With HSE06, we obtain for barium carbide (BaC2) (C2/c) a calculated smallest direct gap of 3.387 eV.

With PBEsol, we obtain for the (010) surface of Sc2InAl2N5 (Imm2) (4.4 Å film) a calculated smallest direct gap of 1.715 eV.

Calculations on GeTiO4 (Cmmm) with HSE06 yield a calculated smallest direct gap of 2.903 eV.

With HSE06, we obtain for Cd6Zn2Se5Te3 (P3m1) a calculated smallest direct gap of 0.890 eV.

Calculations on Mg3S2Te (P-3m1) with HSE06 yield a calculated smallest direct gap of 1.772 eV.

With r²SCAN, we obtain for Ba2ZnF6 (P-3m1) (+0.75% uniaxial strain along [0001]) a calculated smallest direct gap of 6.733 eV.

Calculations on ScInN2 (C2/m) (+2.4% uniaxial strain along [001]) with DD-RSH-CAM yield a calculated smallest direct gap of 2.558 eV.

With HISS, we obtain for the (001) surface of RbAu2PSe4 (I222) (13.1 Å film) a calculated smallest direct gap of 2.938 eV.

With vdW-DF3-opt1, we obtain for γ-gallium selenide (R3m) (at 1.5 GPa) a calculated smallest direct gap of 0.651 eV. Measurements on GaSe (R3m) at ambient pressure find a band gap of 2.01 eV (295 K, photoluminescence peak).

Calculations on Li2MgBr4 (Cmmm) (+0.8% uniaxial strain along [010]) with GLLB-SC yield a calculated smallest direct gap of 7.954 eV.

With evGW@r²SCAN, we obtain for Cu2CdGeTe4 (I-42m) (-0.8% uniaxial strain along [001]) a calculated smallest direct gap of 0.359 eV.

Calculations on Lu3ScS3O4 (Amm2) with r²SCAN+D3(BJ)-ATM yield a calculated smallest direct gap of 2.195 eV.